First-principles data

[DFT (PBEsol)] Hf3Zr2Sn (Pmm2), Y replacing Zr (site 3 of 3), sublattice concentration 1/8: a = 3.181 angstrom, length of lattice vector b = 15.22 angstrom, unit-cell parameter c = 5.424 angstrom, mean distance between the dopant and its 12 nearest neighbours = 3.165 angstrom, volume change per atom = 1.032 %
[DFT-LDA] InGaPAs (R3m), +1.5% biaxial strain in the (0001) plane: a = 4.095 angstrom, unit-cell parameter c = 19.80 angstrom, crystal density = 5.030 g/cm³, average nearest-neighbour interatomic distance = 2.458 angstrom, shortest center-to-vertex distance in the P coordination polyhedron = 2.458 angstrom, distance from phosphorus to the furthest atom in its first coordination sphere = 2.527 angstrom
[DFT (PBEsol)] D022 TiAl3, P = 3 GPa: a = 3.783 angstrom, unit-cell parameter c = 8.480 angstrom, crystal density = 3.524 g/cm³, average nearest-neighbour interatomic distance = 2.675 angstrom, shortest center-to-vertex distance in the Al coordination polyhedron = 2.675 angstrom, distance from aluminum to the furthest atom in its first coordination sphere = 2.841 angstrom; vs measured: TiAl3 (tetragonal, I4/mmm) at ambient pressure: a = 3.849 Å; TiAl3 (I4/mmm) at ambient pressure: density 3.4 g/cm³
[DFT (PBEsol)] BaMg2Sb2 (P-3m1): a = 4.762 angstrom, unit-cell parameter c = 8.058 angstrom, crystal density = 4.506 g/cm³, average nearest-neighbour interatomic distance = 3.008 angstrom, shortest center-to-vertex distance in the Sb coordination polyhedron = 2.890 angstrom, distance from antimony to the furthest atom in its first coordination sphere = 2.901 angstrom; vs measured: a = 4.77, c = 8.1 Å (Al2CaSi2 type, X-ray diffraction), density 4.47 g/cm³ (Al2CaSi2 type, X-ray density)
[DFT (PBEsol)] alpha-MoB2 (P6/mmm), P = 10 GPa: a = 2.995 angstrom, unit-cell parameter c = 3.240 angstrom, crystal density = 7.757 g/cm³, average nearest-neighbour interatomic distance = 1.943 angstrom, shortest center-to-vertex distance in the Mo coordination polyhedron = 2.369 angstrom, distance from molybdenum to the furthest atom in its first coordination sphere = 2.369 angstrom; vs measured: MoB2 (AlB2 (C32) type, P6/mmm) at ambient pressure: a = 3.05 Å (boron-deficient, near 70 at.% B, X-ray diffraction); MoB2 (hexagonal, P6/mmm) at ambient pressure: density 7.99 g/cm³ (theoretical density from lattice)
[r2SCAN meta-GGA] B2 TiRu: a = 3.070 angstrom, crystal density = 8.546 g/cm³, average nearest-neighbour interatomic distance = 2.659 angstrom, average distance from Ti to its 8 nearest neighbors = 2.659 angstrom; vs measured: a = 3.06 Å
[DFT (PBEsol)] antifluorite Mg2Pb: a = 6.828 angstrom, crystal density = 5.338 g/cm³, average nearest-neighbour interatomic distance = 2.957 angstrom; vs measured: a = 6.82 Å (fluorite type (C1)), density 5.1 g/cm³ (antifluorite)
[DFT (PBEsol)] rhombohedral Sb (R-3m), +2% biaxial strain in the (0001) plane: a = 4.406 angstrom, unit-cell parameter c = 10.84 angstrom, crystal density = 6.658 g/cm³, average nearest-neighbour interatomic distance = 2.950 angstrom, shortest center-to-vertex distance in the Sb coordination polyhedron = 2.950 angstrom, distance from antimony to the furthest atom in its first coordination sphere = 2.950 angstrom; vs measured: unstrained Sb (hexagonal, R-3m): density 6.684 g/cm³ (298 K); unstrained Sb (trigonal, R-3m): a = 4.307, c = 11.273 Å
[DFT (PBEsol)] wurtzite BP, P = 1.5 GPa: a = 3.174 angstrom, unit-cell parameter c = 5.265 angstrom, crystal density = 3.022 g/cm³, average nearest-neighbour interatomic distance = 1.949 angstrom, shortest center-to-vertex distance in the B coordination polyhedron = 1.949 angstrom, distance from boron to the furthest atom in its first coordination sphere = 1.969 angstrom; vs measured: BP (sphalerite, F-43m) at ambient pressure: density 2.97 g/cm³ (theoretical (X-ray) density)
[DFT (PBEsol)] Ga2AlP3 (I-4m2): a = 3.856 angstrom, unit-cell parameter c = 16.32 angstrom, crystal density = 3.550 g/cm³, average nearest-neighbour interatomic distance = 2.358 angstrom
[DFT (PBEsol)] BaAgBi (P63/mmc): a = 4.921 angstrom, unit-cell parameter c = 9.122 angstrom, crystal density = 7.883 g/cm³, average nearest-neighbour interatomic distance = 3.109 angstrom; vs measured: a = 4.949, c = 9.132 Å (powder XRD)
[DFT (PBEsol)] alpha-Hf: a = 3.160 angstrom, unit-cell parameter c = 5.001 angstrom, crystal density = 13.71 g/cm³, average nearest-neighbour interatomic distance = 3.095 angstrom, minimum distance from Hf to any other atom = 3.095 angstrom; vs measured: a = 3.188, c = 5.044 Å (hcp (A3), 293 K), density 13.31 g/cm³ (hexagonal, 298 K)
[DFT (PBEsol)] rutile GeO2 (P42/mnm), ε_biax = -0.75% in the (001) plane: a = 4.397 angstrom, unit-cell parameter c = 2.900 angstrom, crystal density = 6.198 g/cm³, average nearest-neighbour interatomic distance = 1.887 angstrom, shortest center-to-vertex distance in the O coordination polyhedron = 1.887 angstrom, distance from oxygen to the furthest atom in its first coordination sphere = 1.902 angstrom; vs measured: unstrained GeO2 (rutile, P42/mnm): a = 4.403, c = 2.865 Å; unstrained GeO2 (α, tetragonal, P42/mnm): density 6.239 g/cm³ (293 K)
[DFT (PBEsol)] fluorite-type NiSi2: a = 5.395 angstrom, crystal density = 4.858 g/cm³, average nearest-neighbour interatomic distance = 2.336 angstrom, average distance from Ni to its 8 nearest neighbors = 2.336 angstrom; vs measured: a = 5.406 Å (cubic), density 4.93 g/cm³
[DFT (PBEsol)] CdAs (Pbca): a = 5.969 angstrom, length of lattice vector b = 7.820 angstrom, unit-cell parameter c = 8.027 angstrom, crystal density = 6.642 g/cm³, average nearest-neighbour interatomic distance = 2.546 angstrom, minimum atomic pair distance r_min = 2.460 angstrom; vs measured: a = 5.993, b = 7.819, c = 8.011 Å (powder, X-ray diffraction, on the paper's own axes), density 6.63 g/cm³ (orthorhombic)
[DFT (PBE)] Ca3Zn6As3BiP2 (P31m): a = 7.295 angstrom, unit-cell parameter c = 7.086 angstrom, crystal density = 5.126 g/cm³, average nearest-neighbour interatomic distance = 2.601 angstrom, shortest center-to-vertex distance in the Zn coordination polyhedron = 2.442 angstrom, distance from zinc to the furthest atom in its first coordination sphere = 2.946 angstrom